Experimentally, Si2N2O (Cmc21) has a formation enthalpy of -888 kJ/mol (powder, 298.15 K, Knudsen-cell mass spectrometry). r2SCAN+D3(BJ) predicts that Si<sub>2</sub>N<sub>2</sub>O (Cmc2<sub>1</sub>) (remark: doubtful: it includes the strain energy of another functional's geometry) has a ΔE<sub>f</sub> of -1.87 eV atom⁻¹.

r²SCAN predicts that MgAg<sub>4</sub>Sn (C2/m) has an ε<sub>2</sub>^inter(3 eV) of 7.0 and an ε<sub>2</sub>^inter(5 eV) of 3.7.

PBEsol gives La<sub>3</sub>YBiSb<sub>3</sub> (Amm2) a theoretical band gap of 0.00 eV.

r2SCAN+SOC gives p-type transport in AlTa<sub>3</sub>(PO<sub>4</sub>)<sub>6</sub> (R3) (remark: The holes are so heavy that they may hop rather than move in bands, which the calculation assumes) a Seebeck coefficient S at T = 900 K and doping concentration 1e+18 cm⁻³ of 815 uV/K, a Seebeck coefficient S at T = 900 K and doping concentration 1e+19 cm⁻³ of 617 uV/K, a Seebeck coefficient S at T = 900 K and doping concentration 1e+20 cm⁻³ of 418 uV/K and a Seebeck coefficient S at T = 900 K and doping concentration 1e+21 cm⁻³ of 219 uV/K.

In the lab, RbTi2(PO4)3 (R-3c) shows a bulk modulus of 104 GPa (R-3c, single crystal, high-pressure single-crystal XRD). r²SCAN gives NASICON-type RbTi<sub>2</sub>(PO<sub>4</sub>)<sub>3</sub> a bulk modulus K of 127 GPa.

the study of a defect (r2SCAN, along one configuration coordinate) gives Zr incorporated on the Ta sublattice (Zr<sub>Ta</sub>) in wolframite-type ScTaO<sub>4</sub> a full width at half maximum of the defect emission at 300 K of 0.67 eV and a Huang-Rhys factor of the defect of 20.6.

r2SCAN and r2SCAN+rVV10 gives ordered Mg<sub>0.5</sub>Cd<sub>0.5</sub>Te (I-42d) (remark: signs depend on the cell's orientation) a lattice contribution to the linear electro-optic coefficient r<sub>63</sub> of -0.73 pm/V and a lattice contribution to the linear electro-optic coefficient r<sub>41</sub> of -0.44 pm/V.

r2SCAN+rVV10 gives Hg2AsCl2 (C2/m) an average electron effective mass of 0.30 m_e.

HSE06+D3 gives PbS<sub>2</sub> (P-3m1) a ΔE<sub>f</sub> of -0.01 eV atom⁻¹.

r2SCAN+U gives Ba<sub>3</sub>MgU<sub>2</sub>O<sub>9</sub> (P-3m1) a bulk modulus K of 118 GPa.

LDA predicts that I-Cu<sub>2</sub>WS<sub>4</sub> has a ΔE<sub>f</sub> of -0.54 eV atom⁻¹.

r2SCAN+rVV10 gives TcOCl<sub>2</sub> (C2/m) a 4d-projected local density of states at the Fermi level per eV per technetium atom of 1.02, a 2p-projected local density of states at the Fermi level per eV per oxygen atom of 0.34 and a 3p-projected local density of states at the Fermi level per eV per chlorine atom of 0.091.